Calculated properties

1. Po3TeCl4 (Cm): rVV10 ΔE<sub>f</sub> -0.53 eV/atom
2. NaNbS<sub>2</sub> (P6<sub>3</sub>/mmc): r2SCAN+rVV10 ΔE<sub>f</sub> -1.45 eV/atom
3. ZrCo<sub>3</sub>Ge<sub>2</sub> (C2/m): r²SCAN ΔE<sub>f</sub> -0.33 eV/atom
4. Mg<sub>2</sub>MnSnO<sub>6</sub> (R-3): r2SCAN+U+rVV10 ΔE<sub>f</sub> -2.38 eV/atom
5. Sc<sub>2</sub>RuAl<sub>3</sub> (P6<sub>3</sub>/mmc): r²SCAN ΔE<sub>f</sub> -0.70 eV/atom
6. LaRhPd (Imma): r²SCAN ΔE<sub>f</sub> -0.76 eV/atom
7. Tb<sub>2</sub>AuSb<sub>4</sub> (P-4m2): r2SCAN+rVV10 ΔE<sub>f</sub> -0.83 eV/atom
8. Co<sub>2</sub>PtTiSi<sub>2</sub> (P-4m2): PET-OMat-S (machine-learned potential) ΔE<sub>f</sub> -0.30 eV/atom
9. SrAm2Ti2O7 (I4/mmm): r2SCAN+U ΔE<sub>f</sub> -3.33 eV/atom
10. Sr<sub>16</sub>BiSc<sub>7</sub>W<sub>8</sub>O<sub>48</sub> (P-1): r2SCAN+U ΔE<sub>f</sub> -3.08 eV/atom
11. Ti<sub>8</sub>Si (I4/mmm): r²SCAN ΔE<sub>f</sub> -0.16 eV/atom
12. Nb<sub>3</sub>AlN (Cmcm): r²SCAN ΔE<sub>f</sub> -0.76 eV/atom
13. CuAu (Pmma): r²SCAN ΔE<sub>f</sub> -0.05 eV/atom [measured: CuAu (P4/mmm): formation enthalpy -18 kJ/mol, or -0.091 eV/atom]
14. LiBC (F-43m): r²SCAN ΔE<sub>f</sub> 0.17 eV/atom
15. Hg3Ge17 (Fd-3m): r2SCAN+rVV10 ΔE<sub>f</sub> 0.04 eV/atom
16. BaGa<sub>2</sub>Si<sub>2</sub>O<sub>8</sub> (C2/c): r2SCAN+rVV10 ΔE<sub>f</sub> -2.81 eV/atom
17. Sc2In4O9 (P-3c1): r²SCAN ΔE<sub>f</sub> -2.48 eV/atom
18. AuBS<sub>2</sub> (I-42d): r²SCAN ΔE<sub>f</sub> -0.13 eV/atom
19. Ba<sub>3</sub>Sr<sub>4</sub>Ag<sub>2</sub> (C2/m): r²SCAN ΔE<sub>f</sub> -0.11 eV/atom
20. MnZn<sub>2</sub>As<sub>2</sub> (P-3m1): r²SCAN ΔE<sub>f</sub> -0.25 eV/atom
21. Mn5SeTe4 (I-4m2): LDA (remark: not the ground state; doubtful: it includes the strain energy of another functional's geometry) ΔE<sub>f</sub> 0.15 eV/atom
22. AgAlTe2 (I-42d): optB88-vdW ΔE<sub>f</sub> -0.35 eV/atom
23. PbZnSSe (Cm): MACE-MPA-0 (machine-learned potential) ΔE<sub>f</sub> -0.54 eV/atom
24. Hf<sub>2</sub>CN (P4/mmm): r²SCAN ΔE<sub>f</sub> -1.56 eV/atom